First-principles data

compound	symmetry	system	measured	method	remark	result
Nb6MoSn	Pm-3	-	-	r2SCAN	-	λe-ph 0.461; average distance an electron travels between collisions at 300 K 3.334 nm
SrCuInS3	P21/m	hole carriers	-	r2SCAN + SOC	The undoped crystal's own electrons and holes change the coefficient by 10 μV/K or more up to 10¹⁸ per cm³ at 900 K, and the second set's often at heavier doping and lower temperature too. Those values hang on the gap, and on giving electrons and holes the same relaxation time. r2SCAN usually makes a gap too narrow. HSE06 gives these bands a gap of 1.67 eV	Seebeck coefficient α for a doping density of 1e+18/cm³ at 600 K 679 μV K⁻¹; Seebeck coefficient α for a doping density of 1e+19/cm³ at 600 K 481 μV K⁻¹; Seebeck coefficient α for a doping density of 1e+20/cm³ at 600 K 281 μV K⁻¹; Seebeck coefficient α for a doping density of 1e+21/cm³ at 600 K 65 μV K⁻¹
SrCo2Al9	P6/mmm	-	a = 7.899, c = 3.916 Å (powder XRD), density = 3.49 g/cm³ (single crystal, measured density)	r2SCAN	-	a-axis lattice constant 7.851 Å; cell parameter along the c axis 3.899 Å; D_calc 3.577 g/cc; mean NN distance 2.500 Å
Nb5Cu	P4/mmm	-	-	r2SCAN	-	unscreened free-electron (Drude) plasma energy 5.94 eV; minimum unscreened plasma energy over polarizations 4.72 eV; energy of the lowest-lying plasmon 11.31 eV; −ε1/ε2 at 633 nm 0.36; solar-weighted absorptance of an optically thick sample 32 %; visible light transmission (VLT) through a 10 nm film 19 %
rock-salt potassium iodide	-	-	KI (Fm-3m): highest zone-centre phonon = 101 cm⁻¹ (film, far-infrared transmission)	HSE06	without LO-TO splitting	ω_max(Γ) 91 cm-1
HfTeS4	C2/m	-	-	r2SCAN+rVV10	-	stiffness matrix element C44 45.5 GPa; stiffness matrix element C55 31.2 GPa; stiffness matrix element C66 15.3 GPa; stiffness matrix element C15 -13.2 GPa; stiffness matrix element C25 -5.1 GPa; stiffness matrix element C35 -34.6 GPa
NiFe2Te2	Ibam	-	-	r2SCAN+rVV10	-	principal EFG component Vzz at the Ni site 4.63 ×10²¹ V/m²; absolute value of the nuclear quadrupole coupling constant of nickel 18.1 MHz; highest Ni NQR frequency 9.14 MHz; principal EFG component Vzz at the Fe site 2.00 ×10²¹ V/m²; asymmetry parameter of the electric field gradient at Fe 0.95
NbFeRhPt	Pmmm	-	-	r2SCAN	-	DOS at the Fermi level 0.34 per eV per atom
Y2NiTiO6	P21/c	-	-	r2SCAN+U	-	electron density-of-states effective mass 5.0 m_0; effective density of states in the conduction band at 300 K 2.8e+20 cm⁻³; energy offset of the next same-spin conduction band 0.04 eV; mh* 11 m_0; hole DOS mass mdh 12 m_0; effective density of states in the valence band at 300 K 1.1e+21 cm⁻³
Ag2Al2TeS3	C2	free carriers (electrons)	-	HSE06 + SOC	-	Seebeck coefficient α for a doping density of 1e+18/cm³ at 900 K -450 μV K⁻¹; Seebeck coefficient α for a doping density of 1e+19/cm³ at 900 K -257 μV K⁻¹; Seebeck coefficient α for a doping density of 1e+20/cm³ at 900 K -99 μV K⁻¹
Chevrel-phase MnMo6Se8	-	-	-	r2SCAN	-	mean atomic volume 20.5 Å³/atom
BaGa(BO3)F2	P63/m	-	-	r2SCAN	-	ΔE_hull 0.0 meV per atom; cohesive energy per atom 5.72 eV/atom; D_calc 5.08 g/cc
Ag2Au9Ge	P4/mmm	-	-	r2SCAN	-	Ge 4p orbital occupancy per atom 2.8; occupied Ge 4p band center relative to the Fermi level -4.09 eV
Mn2IrSi	F-43m	-	-	r2SCAN	-	average partial charge on manganese by Bader partitioning 0.65 e; average partial charge on iridium by Bader partitioning -1.49 e; average partial charge on silicon by Bader partitioning 0.19 e
Ca2Mn(BO3)2	C2/m	-	-	r2SCAN + SOC	-	MAE per unit volume 0.0076 MJ/m³
tetragonal ZnSiAs2(110)/zinc-blende AlSb(110) heterojunction	-	-	-	r2SCAN+rVV10 with HSE06 band edges	-	valence band offset (film relative to the substrate) 0.03 eV; conduction band offset (film relative to the substrate) 0.17 eV
C9H15N3O	P-1	-	-	r2SCAN+rVV10 shifted to the HSE06 gap	-	refractive index at 589 nm at 19° to the c axis 1.57; refractive index at 589 nm in a direction 43° from the a axis 1.72; refractive index at 589 nm in a direction 37° from the b axis 1.89
CrMn2Ru5	Cm	-	-	r2SCAN	-	mean atomic volume 13.4 Å³/atom
Pt2Al	Pmma	-	-	r2SCAN	-	stiffness matrix element C44 115 GPa; stiffness matrix element C55 65.1 GPa; stiffness matrix element C66 115 GPa
NiAs-type magnesium selenide	-	(0001) plane strained biaxially by +1%	-	LAK	-	mean atomic volume 21.1 Å³/atom
Hg2SbF5	P1	-	-	r2SCAN+rVV10	-	mean atomic volume 17.1 Å³/atom
Y2FeAl4Ge2	I4/mmm	-	-	SevenNet-0 (machine-learned potential)	-	ΔEf -0.64 eV/atom
Li3NbO4	I-43m	interstitial Li	-	HSE06	further charges may be stable	PL band width W(300 K) for hole capture by the 0 state 0.73 eV
ThP2S6	P42/m	at T = 300 K	-	r2SCAN+rVV10	-	heat-carrier mean free path (median) 58 nm; median group velocity of heat-carrying phonons 1.9 km s⁻¹; median relaxation time of heat-carrying phonons 29 ps
C5H7Br3N2	P21/c	-	-	r2SCAN+rVV10	-	Br 4p orbital occupancy per atom 5.2; DOS-weighted average of E − E_VBM over occupied Br 4p states -1.88 eV
Ti2Fe4GaAl	P4/mmm	-	-	r2SCAN	-	ΔEf -0.22 eV/atom
Zr8Bi	Cmcm	(001) surface	-	r2SCAN	-	γ_surf 1.40 J m⁻²
MgHfPd3	Cm	-	-	r2SCAN	-	N_5d(EF) of Hf in states/(eV·Hf atom) 0.99; N_4d(EF) of Pd in states/(eV·Pd atom) 0.16
GaAl2N3	Cc	point defect Va_Ga	-	r2SCAN with HSE06 band edges	-	number of unpaired spins in charge state -2 1; number of unpaired spins in charge state -3 0.00
Ca2Ga(CN2)2N	P21	-	-	r2SCAN	-	theoretical Eg (direct) 2.97 eV
LaNpBr6	P-6	-	-	r2SCAN+rVV10 shifted to the HSE06 gap	-	refractive index n (λ → ∞) 1.95; high-frequency dielectric constant 3.80; optical constant n at 589 nm 1.99; long-wavelength Δn 0.042; refractive-index anisotropy at 589 nm 0.046; reciprocal dispersive power 38
HfCo5	Cmmm	-	-	PBEsol+SOC	-	net spin moment 0.94 μB per atom